Calculated properties

hafnium titanium phosphide (Hf2Ti2P) (P-3m1) / DFT-HSE06 (remark: without LO-TO splitting) / highest phonon wavenumber at q = 0 (without LO–TO splitting): 395 cm⁻¹
Rb2WCl6 (C2/m) / r2SCAN+U+rVV10 / r.m.s. amplitude of vibration of rubidium parallel to the a axis at 298 K: 0.196 Å / b-axis RMS displacement of Rb at 298 K: 0.179 Å / √⟨u_c²⟩ of Rb at 298 K: 0.185 Å / r.m.s. amplitude of vibration of tungsten parallel to the a axis at 298 K: 0.153 Å / b-axis RMS displacement of W at 298 K: 0.136 Å / √⟨u_c²⟩ of W at 298 K: 0.142 Å
hafnium titanium gallium antimonide (Hf3Ti7Ga3Sb3) (P-62m), substitutional Ge impurity at the Sb site (Ge_Sb), 1 in 6 / WC / electronic DOS in a window of about ±0.4 eV centered on the Fermi energy: 0.760 states/eV per atom
NaCl-type holmium monosulfide / DFT-r2SCAN / cell volume per atom: 20.5 Å³ per atom [lab value: volume = 20.40 Å³/atom (diffraction)]